- BiSbO4 [Cmmm]: CHGNet 0.3.0 (machine-learned potential) average volume per atom 14.7 Å³ per atom [experiment: BiSbO4 (C2/c): volume 12.86 Å³/atom (293 K, diffraction)]
- Ba2PdPt2 [C2/c, monoclinic]: r2SCAN meta-GGA average volume per atom 25.3 Å³ per atom
- CsMgVCl6 [C2]: r2SCAN+U+rVV10 average volume per atom 30.0 Å³ per atom
- SrMn2F6 [P-31m]: r2SCAN+U average volume per atom 15.3 Å³ per atom
- dehydroxylated pyrophyllite (Al2Si4O11), ε_biax = +2.25% in the (001) plane: SevenNet-0+D3(BJ) (machine-learned potential) average volume per atom 13.7 Å³ per atom [experiment: unstrained Al2Si4O11 (P-1): volume 13.02 Å³/atom (diffraction)]
- Ba2SH2 [P-3m1, trigonal], at p = 8 GPa: DFT (PBEsol) average volume per atom 21.2 Å³ per atom
- KSbTe2 [R3m, rhombohedral]: DFT (PBEsol) average volume per atom 34.9 Å³ per atom
- MgBe2H6 [Ibam, orthorhombic]: r2SCAN meta-GGA average volume per atom 9.6 Å³ per atom
- K3DyF6 [Fm-3m, cubic]: r2SCAN meta-GGA average volume per atom 19.9 Å³ per atom
- mercury(I) sulfate [P2/c, monoclinic]: LAK average volume per atom 17.2 Å³ per atom [experiment: volume 16.59 Å³/atom (295 K, diffraction)]
- V2O3F [Cmcm, orthorhombic]: r2SCAN+U average volume per atom 10.8 Å³ per atom
- Na5GaGe2 [P21/m, monoclinic]: r2SCAN meta-GGA average volume per atom 26.3 Å³ per atom
- MgZn2InGaO6 [Pm, monoclinic], ε_biax = +1% in the (001) plane: PET-OMat-S (machine-learned potential) average volume per atom 12.5 Å³ per atom
- LiAl(IO3)4 [P-1, triclinic]: r2SCAN+rVV10 average volume per atom 13.6 Å³ per atom
- ordered AcTe0.5Se0.5 [P4/mmm, tetragonal]: r2SCAN+rVV10 average volume per atom 30.9 Å³ per atom
- Rb2FeCrSe4 [Fddd, orthorhombic]: r2SCAN+rVV10 average volume per atom 29.3 Å³ per atom